Within r2SCAN+rVV10, Bi₄Ba₈O₃ [I4/mmm] is found to have a shear modulus of 15 GPa and a Young's modulus of 40 GPa.

Au₃Pt₂ [R3̄m] was studied in r²SCAN, where its bulk modulus equals 199 GPa.

Within HSE06, NbBi₂LiO₆ [R3] (R3 site ordering, fraction of unlike pairs = 40%) (remark: doubtful: a label or description may not fit the structure that was computed) is found to have a theoretical band gap of 3.40 eV.

Within r²SCAN, Zn₃Au₄Cu₂ [C2/m] is found to have a states at the Fermi level of 0.27 per eV per atom.

Within r2SCAN with HSE06 band edges, As_{Li} in LiAsF₆ [R3̄] (Δμ at the growth limit of lowest defect ΔH_f) (remark: further charges may be stable) is found to have a formation energy with Fermi level in mid gap of 2.70 eV.

Within r2SCAN+U, Li5Fe2(CO3)2(PO4)2 [P1] is found to have a Neel temperature of 8.6 K, a mean field temperature of 33 K and a Curie Weiss temperature of -25 K.

Within PET-OMAD-S (machine-learned potential), In₃Sc₅N₈ [Pmmm] is found to have a volume of 11.7 Å³/atom.

Within r²SCAN, Al₂MgO₄ [I4̄] is found to have a density of 2.80 g/cm³, an energy above competing phases of 150 meV/atom and a cohesive energy of 6.00 eV/atom. Measurements on Al2MgO4 (Fd-3m) find a cohesive energy of 6.101 eV per atom. Measurements on Al2MgO4 (spinel, Fd-3m) find a density of 3.58 g/cm³ (transparent ceramic).

Pa₂InSe₆ [C2/m] was studied in r2SCAN+rVV10, where its field gradient Vzz (In) equals -14.6 ×10²¹ V/m², its field gradient's asymmetry (In) equals 0.05, its quadrupole coupling size (In) equals 272 MHz and its highest NQR line (In) equals 45.4 MHz.

Within r2SCAN+rVV10, AuSr₂Sb(331) [Fm3̄m] is found to have a surface energy of 0.70 J/m2.

Within r²SCAN, Sm₂O₂S [P3̄m1] is found to have a rms displacement at 298 K (Sm, c) of 0.064 Å, a rms displacement at 298 K (Sm, perpendicular to c) of 0.064 Å, a rms displacement at 298 K (O, c) of 0.075 Å, a rms displacement at 298 K (O, perpendicular to c) of 0.076 Å, a rms displacement at 298 K (S, c) of 0.071 Å and a rms displacement at 298 K (S, perpendicular to c) of 0.078 Å.

Mo₇La₇O₃₀(101̄0) [R3̄] (2 O (out of 5 O) termination above 2 O (out of 3 O), La (out of LaO), LaO, Mo, Mo (out of MoO), O, O (out of MoO), O (out of LaO), O, O (out of 3 O), 2 O, 3 O (out of 5 O) and LaMo, from the bulk band edges) was studied in HSE06, where its surface electron affinity equals 3.78 eV.

Within r2SCAN+U, V₂TiO₆ [Cm] is found to have a bulk over shear modulus of 1.90, a longitudinal sound speed of 7.86 km/s, a transverse sound speed of 4.37 km/s, a mean sound speed of 4.87 km/s, a Debye temperature of 653 K and a minimum lattice thermal conductivity of 1.9 W/(m K).

Within r2SCAN+rVV10, In₂MgBa₂P₄ [C2/m] is found to have an elastic constant (C44) of 22.4 GPa, an elastic constant (C55) of 25.7 GPa, an elastic constant (C66) of 25.4 GPa, an elastic constant (C15) of -1.7 GPa, an elastic constant (C25) of 3.7 GPa and an elastic constant (C35) of 3.8 GPa.

NaC₃O₃N₃H₃Cl [P6₃/mmc] was studied in r²SCAN, where its bulk over shear modulus equals 3.04, its longitudinal sound speed equals 4.98 km/s, its transverse sound speed equals 2.38 km/s, its mean sound speed equals 2.68 km/s, its Debye temperature equals 352 K and its minimum lattice thermal conductivity equals 1.1 W/(m K).

Within PET-OMAD-S (machine-learned potential), HfZrPd2Ge2 [Cm] is found to have an energy of mixing from ZrPdGe and HfPdGe in the P63mc structure of -1.997 meV/atom.

Within rev-vdW-DF2, a nanosheet of BSe [R3m] (4 ML) (remark: doubtful) is found to have a surface ionization energy of 5.43 eV.

Within r2SCAN+rVV10 shifted to the HSE06 gap, CuC₃N₇H₄ [P1̄] is found to have a theoretical onset above band gap of 0.13 eV, an onset of direct absorption at 10 per μm of 2.64 eV, a direct absorption at 589 nm of 0.00 per μm and an efficiency of an ideal solar cell 0.5 μm thick by direct absorption of 9.6 %.

Within PBEsol, AlCdSbSe [R3m] ((0001) plane strained biaxially by -3%, remaining dimensions unchanged) (remark: without LO-TO splitting) is found to have a highest zone-center phonon frequency of 359 cm-1.

Within r²SCAN, AuSr₂ [Cmc2₁] is found to have a permittivity at 633 nm (ε1) of -8.8 and a permittivity at 633 nm (ε2) of 8.9.

Within PBEsol, CoPt₂W [Cmcm] (pressurized to 6 GPa) is found to have a longest distance from W to its first shell of neighbours of 2.783 Å and a change in volume of -1.864 %.

Within HSE06, YCsP₂O₇(010) [P2₁/c] (O termination above O, from the bulk band edges) is found to have a surface ionization energy of 6.85 eV.

Within r2SCAN+D3(BJ), RhTeCl [C2/m] (under +2.4% shear between [001] and [010]) is found to have a theoretical smallest direct gap of 0.968 eV. When unstrained RhTeCl (C2/m) is measured, the band gap is 0.7 eV (295 K, transmission EELS excitation onset).

Within r²SCAN, Bi₂Pd₈Sb [C2/m] is found to have an absorption of a small sphere in water (400 to 700 nm) of 19 μm²/μm³ and an absorption of a small sphere in water (700 to 1350 nm) of 4.6 μm²/μm³.

Within r2SCAN + SOC, holes in AgCuTiTe3 [C2/m] (remark: The undoped crystal's own electrons and holes change the coefficient by 10 μV/K or more up to 10¹⁹ per cm³ at 300 K, up to 10²⁰ at 600 K and up to 10²⁰ at 900 K, and the second set's often at heavier doping and lower temperature too. Those values hang on the gap, and on giving electrons and holes the same relaxation time. r2SCAN usually makes a gap too narrow. HSE06 gives these bands a gap of 0.46 eV) is found to have a highest power factor over relaxation time (300 K) of 9.4 ×10¹⁰ W/(m K² s), a highest power factor over relaxation time (600 K) of 16 ×10¹⁰ W/(m K² s) and a highest power factor over relaxation time (900 K) of 26 ×10¹⁰ W/(m K² s).

Within r2SCAN+rVV10, C₁₀H₁₂MnN₂O₆ [C2/c] is found to have a mean Bader charge (N) of -1.31 e, a mean Bader charge (H) of 0.13 e, a mean Bader charge (Mn) of 1.63 e, a mean Bader charge (C) of 0.72 e and a mean Bader charge (O) of -1.30 e.

Within PBEsol + SOC, YAu2 [I4/mmm] is found to have a superconducting temperature at other mu star (0.10) of 0.00 K and a superconducting temperature at other mu star (0.16) of 0.00 K.

Alᵢ in AlN was studied in HSE06, where its transition level above valence band (+3/+1) equals 3.67 eV and its transition level below conduction band (+3/+1) equals 1.93 eV.

Within r2SCAN+rVV10, Na3Tl5I8 [R-3m] is found to have a mean Bader charge (Na) of 0.87 e, a mean Bader charge (Tl) of 0.58 e and a mean Bader charge (I) of -0.69 e.

Within r2SCAN0, C₁₀H₁₂N₂O₈S₂ [P1̄] is found to have a theoretical smallest direct gap of 6.159 eV.

Cr_{Zn} in Zn₄CdSe₅ [R3m] (3a (0, 0, 0.8)) was studied in HSE06, where its transition level above valence band (+1/0) equals 0.22 eV, its transition level below conduction band (+1/0) equals 1.68 eV, its transition level above valence band (0/-1) equals 1.88 eV and its transition level below conduction band (0/-1) equals 0.02 eV.

Ti4NbRu [C2/m] was studied in r²SCAN, where its mean Bader charge (Ti) equals 0.80 e, its mean Bader charge (Nb) equals -0.75 e and its mean Bader charge (Ru) equals -2.47 e.